Computed values

According to r²SCAN, Ba2LaTaO6 (barium lanthanum tantalum oxide) in C2/m has a ΔE_hull of 0.0 meV atom⁻¹, a cohesive energy of 6.68 eV/atom, a mass per unit volume of 7.08 g/cm³ and a heat of formation with spin-orbit effects included of -3.375 eV/atom.
According to r2SCAN+rVV10, K3CeBr7 (potassium cerium bromide) in Cm has a ΔE_hull of 58 meV atom⁻¹, a cohesive energy of 3.45 eV/atom and a mass per unit volume of 3.48 g/cm³.
At the r2SCAN+rVV10 level, BaCuBr5 (barium copper bromide) in C2/c shows a ΔE_hull of 68 meV atom⁻¹, a cohesive energy of 3.17 eV/atom and a mass per unit volume of 4.98 g/cm³.
According to r2SCAN+rVV10, Ga2TeSeS in Cc has a ΔE_hull of 62 meV atom⁻¹, a cohesive energy of 3.45 eV/atom, a mass per unit volume of 4.97 g/cm³ and a heat of formation with spin-orbit effects included of -0.580 eV/atom.
According to r2SCAN+rVV10, RbCd4P3 in R-3m has a ΔE_hull of 0.0 meV atom⁻¹, a cohesive energy of 2.38 eV/atom and a mass per unit volume of 5.24 g/cm³.
At the r2SCAN+rVV10 level, LaCuTeS in R-3m shows a ΔE_hull of 112 meV atom⁻¹, a cohesive energy of 4.89 eV/atom, a mass per unit volume of 5.87 g/cm³ and a heat of formation with spin-orbit effects included of -1.399 eV/atom.
At the r2SCAN+rVV10 level, C10H8I2N2O2Pb in C2/c shows a ΔE_hull of 346 meV atom⁻¹, a cohesive energy of 4.79 eV/atom, a mass per unit volume of 3.17 g/cm³ and a heat of formation with spin-orbit effects included of -0.094 eV/atom.
According to r²SCAN, monoclinic ZnWO4 has a ΔE_hull of 0.0 meV atom⁻¹, a cohesive energy of 5.61 eV/atom, a mass per unit volume of 7.91 g/cm³ and a heat of formation with spin-orbit effects included of -2.131 eV/atom. In the lab, it shows a density of 7.87 g/cm³ and a formation enthalpy of -1231 kJ/mol (298 K, Kubaschewski's thermochemical tables).
According to r²SCAN, PdNb2O6 (palladium niobium oxide) in C2/c has a ΔE_hull of 67 meV atom⁻¹, a cohesive energy of 6.09 eV/atom and a mass per unit volume of 5.48 g/cm³.
According to r²SCAN, Cu3MoO3F3 in R3 has a ΔE_hull of 93 meV atom⁻¹, a cohesive energy of 4.42 eV/atom and a mass per unit volume of 5.44 g/cm³.
According to r2SCAN+rVV10, K8Sb2Te in Immm has a ΔE_hull of 2 meV atom⁻¹, a cohesive energy of 2.13 eV/atom, a mass per unit volume of 2.64 g/cm³ and a heat of formation with spin-orbit effects included of -0.725 eV/atom.
At the r2SCAN+rVV10 level, C18H7F5 in C2/c shows a ΔE_hull of 405 meV atom⁻¹, a cohesive energy of 5.49 eV/atom and a mass per unit volume of 1.56 g/cm³.
At the r2SCAN+rVV10 level, K4MgCl6 in R-3c shows a ΔE_hull of 0.0 meV atom⁻¹, a cohesive energy of 3.51 eV/atom and a mass per unit volume of 2.19 g/cm³.
At the r2SCAN+rVV10 level, CsRuSe2 (cesium ruthenium selenide) in C2/c shows a ΔE_hull of 96 meV atom⁻¹, a cohesive energy of 3.93 eV/atom and a mass per unit volume of 5.25 g/cm³.
At the r²SCAN level, KLiMgS2 (potassium lithium magnesium sulfide) in I-4m2 shows a ΔE_hull of 0.0 meV atom⁻¹, a cohesive energy of 3.57 eV/atom and a mass per unit volume of 2.01 g/cm³.
At the r2SCAN+rVV10 level, Tl4YNp3S8 (thallium yttrium neptunium sulfide) in R-3m shows a ΔE_hull of 5 meV atom⁻¹, a cohesive energy of 4.87 eV/atom, a mass per unit volume of 7.26 g/cm³ and a heat of formation with spin-orbit effects included of -1.473 eV/atom.
At the r2SCAN+U level, SrLaMnFeO6 in Cm shows a ΔE_hull of 0.0 meV atom⁻¹ and a mass per unit volume of 6.21 g/cm³.
According to r²SCAN, CsBeMnS3 (cesium beryllium manganese sulfide) in Cmcm has a ΔE_hull of 40 meV atom⁻¹, a cohesive energy of 3.94 eV/atom and a mass per unit volume of 3.58 g/cm³.
At the r2SCAN+rVV10 level, NaAgBiCl6 (sodium silver bismuth chloride) in C2/c shows a ΔE_hull of 34 meV atom⁻¹, a cohesive energy of 2.82 eV/atom, a mass per unit volume of 3.86 g/cm³ and a heat of formation with spin-orbit effects included of -1.134 eV/atom.
At the r2SCAN+U level, CaCr2HfO6 (calcium chromium hafnium oxide) in R3 shows a ΔE_hull of 69 meV atom⁻¹, a mass per unit volume of 6.27 g/cm³ and a heat of formation with spin-orbit effects included of -2.996 eV/atom.
At the r²SCAN level, K2TlGa3F12 (potassium thallium gallium fluoride) in R-3m shows a ΔE_hull of 30 meV atom⁻¹, a cohesive energy of 4.14 eV/atom, a mass per unit volume of 4.33 g/cm³ and a heat of formation with spin-orbit effects included of -2.856 eV/atom.
According to r2SCAN+rVV10, Ag2HgSn2Br6 (silver mercury tin bromide) in P-1 has a ΔE_hull of 56 meV atom⁻¹, a cohesive energy of 2.65 eV/atom, a mass per unit volume of 5.90 g/cm³ and a heat of formation with spin-orbit effects included of -0.553 eV/atom.
According to r2SCAN+rVV10, C20H40CuN6O6 in P-1 has a ΔE_hull of 215 meV atom⁻¹, a cohesive energy of 4.29 eV/atom and a mass per unit volume of 1.59 g/cm³.
According to r²SCAN, Ba3LaRhO6 (barium lanthanum rhodium oxide) in R-3c has a ΔE_hull of 0.0 meV atom⁻¹, a cohesive energy of 5.64 eV/atom and a mass per unit volume of 6.74 g/cm³.
According to r2SCAN+rVV10, Rb3AsCl6 in P21/c has a ΔE_hull of 40 meV atom⁻¹, a cohesive energy of 3.08 eV/atom and a mass per unit volume of 2.88 g/cm³.
At the r2SCAN+rVV10 level, SrCa3N in P21/c shows a ΔE_hull of 75 meV atom⁻¹, a cohesive energy of 3.16 eV/atom and a mass per unit volume of 2.31 g/cm³.
According to r²SCAN, TlCuInF6 (thallium copper indium fluoride) in Imma has a ΔE_hull of 36 meV atom⁻¹, a cohesive energy of 3.80 eV/atom, a mass per unit volume of 5.35 g/cm³ and a heat of formation with spin-orbit effects included of -2.258 eV/atom.
According to r2SCAN+U, Ni3(PO4)2 in Cmce has a ΔE_hull of 23 meV atom⁻¹ and a mass per unit volume of 4.83 g/cm³.
According to r2SCAN+rVV10, Sb2F7 in P21/m has a ΔE_hull of 0.0 meV atom⁻¹, a cohesive energy of 3.83 eV/atom, a mass per unit volume of 4.70 g/cm³ and a heat of formation with spin-orbit effects included of -2.511 eV/atom.
According to r2SCAN+rVV10, BaUHfS6 in P-31c has a ΔE_hull of 96 meV atom⁻¹, a cohesive energy of 5.43 eV/atom, a mass per unit volume of 4.93 g/cm³ and a heat of formation with spin-orbit effects included of -1.746 eV/atom.
At the r2SCAN+U level, Na2CdMoF8 (sodium cadmium molybdenum fluoride) in C2/m shows a ΔE_hull of 55 meV atom⁻¹ and a mass per unit volume of 3.88 g/cm³.
At the r2SCAN+U level, Na2CuZnF6 in P21/c shows a ΔE_hull of 9 meV atom⁻¹ and a mass per unit volume of 4.16 g/cm³.